At the PBEsol+DMFT level, ZrCoMnSi2 [No. 119] shows an electronic heat capacity coefficient γ of 54.00 mJ/(mol K²). According to DFT-r2SCAN, Pd2La2O5 [No. 84] has a volume at 300 K of 14.23 Å³/atom, a density at 300 K of 7.40 g/cm³, a static bulk modulus of 143 GPa, a bulk modulus at 0 K of 139 GPa, a bulk modulus at 300 K of 136 GPa and a heat capacity at constant pressure at 300 K of 186.3 J/(mol K). As measured, it has a volume of 14.05 Å³/atom (diffraction) and a density of 7.555 g/cm³ (powder, X-ray). According to DFT-r2SCAN, MgHfPt2 [Fm-3m] has a cohesive energy of 5.92 eV/atom, a states at Fermi level of 0.44 per eV per atom, an unenhanced Sommerfeld coefficient of 4.16 mJ/(mol K²), a density of 14.48 g/cm³ and a formation energy with spin-orbit coupling of -1.032 eV/atom. At the r²SCAN+rVV10, harmonic level, BiSr4NTe [No. 107] shows a ratio of the lowest phonon gap's upper edge to its lower (1 if there is no gap) by r2SCAN of 1.33, a zero-point energy by r2SCAN of 24.8 meV per atom and a vibrational entropy at 298 K by r2SCAN of 292.6 J/(mol K).